Simulation summary

r²SCAN+rVV10 gives Zr$_2$BBr$_2$ (R-3m) an interband ε$_2$ at 3 eV of 4.0 and an interband ε$_2$ at 5 eV of 7.9.

HSE06+D3 gives C3H9ClSi (P21/m) (at 1 GPa) an a-axis lattice constant of 6.045 Å, a unit cell dimension b of 7.392 Å, a unit cell dimension c of 6.352 Å, a density ρ of 1.272 g/cm³, a mean nearest-neighbor separation of 1.216 Å and a shortest bond length from Cl to its first coordination sphere of 2.099 Å. Experimentally, C3H9ClSi (P21/m) has a = 6.292, b = 7.735, c = 6.745 Å (single crystal, 157 K, single-crystal X-ray diffraction, on the paper's own axes).

r²SCAN+rVV10 predicts that NiSO$_3$·5H$_2$O (P1) has a magnetic moment of 0.00 μ_B/atom.

r²SCAN+U predicts that LuCo(BO$_3$)$_2$ (R-3) has a ΔE$_f$ of -2.64 eV/atom.

r²SCAN predicts that Hf$_2$Ta$_2$C$_3$ (R-3m) has a density ρ of 13.73 g/cm³, an energy above the lowest-energy combination of other phases of 3 meV/atom, an atomisation energy per atom of 8.27 eV/atom and a density of states at the Fermi energy of 0.22 per eV per atom.

r²SCAN gives melt-quenched amorphous In$_2$O$_3$–Ga$_2$O$_3$–SnO$_2$ (47.9 mol% In$_2$O$_3$, 20.2 mol% Ga$_2$O$_3$, 31.9 mol% SnO$_2$) (remark: a learned potential made the glass) a low-frequency dielectric constant of 15.219.

rev-vdW-DF2 gives Li$_3$Tl (Fm-3m) (+1% (111) biaxial strain) a density of electronic states g(E) within roughly 0.2 eV on either side of the Fermi level of 0.396 states/eV per atom, a Fermi-surface average of v$_F$ of 8.438 10⁵ m/s, a ΔE vs. the undeformed cell of 0.728 meV/atom and a mean in-plane stress σ$_∥$ (positive = tensile) of 0.599 GPa.

r²SCAN+rVV10 shifted to the HSE06 gap gives α-manganese monotelluride an index of refraction at 589 nm for light polarized perpendicular to the c-axis of 4.17 and a refractive index for 589 nm light polarised parallel to the c-axis of 4.12. Experimentally, it has a refractive index of 3.24 (in the basal plane, measured between 8 and 14 um, light propagating along c) and a refractive index of 3.26 (at 589 nm).

r²SCAN+rVV10 predicts that Li$_2$Pd(OH)$_6$·2H$_2$O (P2$_1$/c) has a mean Bader basin volume V$_{Bader}$ of Li of 3.0 Å³, a mean Bader basin volume V$_{Bader}$ of Pd of 10.8 Å³, a mean Bader basin volume V$_{Bader}$ of O of 15.3 Å³ and a mean Bader basin volume V$_{Bader}$ of H of 1.7 Å³.

mBEEF gives Mg$_2$HgZnSeTe$_3$ (P1) a calculated band gap of 1.28 eV.

r²SCAN gives Nb3MnGa2C2 (P3m1) a closest Mn–C contact distance of 2.08 Å, a closest Nb–C contact distance of 2.16 Å, a closest Mn–Ga contact distance of 2.68 Å and a closest Nb–Ga contact distance of 2.81 Å.

a dielectric-dependent hybrid with spin–orbit coupling predicts that Ca0.5Pb0.5SnO3/Ba0.5Ca0.5Hf0.5Ti0.5O3 on Ba0.5Ca0.5Hf0.5Ti0.5O3(001) has a hole barrier from Ca$_{0.5}$Pb$_{0.5}$SnO$_3$ into Ba$_{0.5}$Ca$_{0.5}$Hf$_{0.5}$Ti$_{0.5}$O$_3$ of 0.987 eV, a calculated band gap E$_g$ of Ca$_{0.5}$Pb$_{0.5}$SnO$_3$ of 3.377 eV and a calculated band gap E$_g$ of Ba$_{0.5}$Ca$_{0.5}$Hf$_{0.5}$Ti$_{0.5}$O$_3$ of 4.558 eV.

r²SCAN gives the neutral Sr self-interstitial in SrRh$_6$GeAs$_3$ (P-6m2) (33-atom simulation cell) a maximum host-atom displacement Δr$_{max}$ of 1.233 Å.

DD-r²SCANH gives Li$_2$Mg$_2$SbBi (P4mm) a calculated E$_g$^dir of 1.444 eV.

r²SCAN predicts that strontium zinc oxysulfide (SrZnOS) (P2$_1$2$_1$2$_1$) has a magnitude of C$_Q$(Zn) of 10.5 MHz, a position of the highest-frequency peak in the zinc NQR spectrum of 2.93 MHz, an electric field gradient V$_{zz}$ at O of 6.73 ×10²¹ V/m², an O quadrupolar asymmetry parameter η$_Q$ of 0.24, a magnitude of C$_Q$(O) of 4.16 MHz and a position of the highest-frequency peak in the oxygen NQR spectrum of 1.24 MHz.

r²SCAN shifted to the HSE06 gap gives Sr$_4$MgSi$_2$N$_6$ (Fddd) a long-wavelength index of refraction of 2.14, an electronic part of the relative permittivity (ε$_{el}$) of 4.58, a 589 nm refractive index of 2.22, a long-wavelength Δn of 0.014, a birefringence at 589 nm of 0.022 and an Abbe number V$_d$ of 18.

HSE06 with spin–orbit coupling predicts that conduction-band electrons in SrTa$_4$O$_{11}$ (P6$_3$22) has a Seebeck coefficient at 300 K and a carrier concentration of 1e+18 cm⁻³ of -612 uV/K, a Seebeck coefficient at 300 K and a carrier concentration of 1e+19 cm⁻³ of -415 uV/K, a Seebeck coefficient at 300 K and a carrier concentration of 1e+20 cm⁻³ of -226 uV/K and a Seebeck coefficient at 300 K and a carrier concentration of 1e+21 cm⁻³ of -73 uV/K.

r²SCAN gives GaV$_2$Te$_4$ (C2/m) a critical temperature for antiferromagnetic order of 302 K, a T$_{MF}$ of 671 K, a Weiss temperature of 612 K, a magnon energy bandwidth of 318 meV and a maximum magnon propagation speed of 12 km/s.

HSE06 with spin–orbit coupling gives conduction-band electrons in Ag$_2$PdF$_6$ (P4$_2$/mnm) a Seebeck coefficient at 300 K and a carrier concentration of 1e+18 cm⁻³ of -649 uV/K, a Seebeck coefficient at 300 K and a carrier concentration of 1e+19 cm⁻³ of -451 uV/K, a Seebeck coefficient at 300 K and a carrier concentration of 1e+20 cm⁻³ of -252 uV/K and a Seebeck coefficient at 300 K and a carrier concentration of 1e+21 cm⁻³ of -65 uV/K.

r²SCAN gives LaMgGa (P-62m) a volume per atom of 25.6 Å³ per atom. Experiment gives it a volume of 25.56 Å³/atom (diffraction).

r²SCAN predicts that CeCuGa$_3$ (I4mm) has an occupation n_5d per Ce atom of 2.3, a centroid of the occupied Ce 5d PDOS (E$_F$ = 0) of -2.46 eV, an occupation n_4f per Ce atom of 1.1, a centroid of the occupied Ce 4f PDOS (E$_F$ = 0) of -0.35 eV, an occupation n_3d per Cu atom of 9.6 and a centroid of the occupied Cu 3d PDOS (E$_F$ = 0) of -3.60 eV.

r²SCAN+rVV10 gives Ba$_2$AuZnN (P2$_1$/m) a 44 component of the elastic stiffness tensor in Voigt notation of 11.9 GPa, a 55 component of the elastic stiffness tensor in Voigt notation of 17.8 GPa, a 66 component of the elastic stiffness tensor in Voigt notation of 9.3 GPa, a 15 component of the elastic stiffness tensor in Voigt notation of 0.2 GPa, a 25 component of the elastic stiffness tensor in Voigt notation of 1.1 GPa and a 35 component of the elastic stiffness tensor in Voigt notation of 11.2 GPa.

CHGNet 0.3.0 (machine-learned potential) gives dicalcium cuprate (Ca$_2$CuO$_3$) (Immm) (+1% (100) biaxial strain) a volume per atom of 13.0 Å³ per atom. In experiments on unstrained Ca2CuO3 (Immm), the volume is 12.56 Å³/atom (diffraction).

r²SCAN shifted to the HSE06 gap gives CuSc2B4O10 (P21/c) a lowest photon energy with direct absorption coefficient α$_{dir}$ ≥ 1 μm⁻¹ of 4.19 eV, a calculated optical absorption onset relative to E$_g$ of 0.06 eV, a lowest photon energy with direct absorption coefficient α$_{dir}$ ≥ 10 μm⁻¹ of 5.36 eV, a direct-transition absorption coefficient α(589 nm) of 0.00 per μm and an ideal solar conversion efficiency of a 0.5 micron thick PV cell without phonon-assisted absorption of 0.0 %.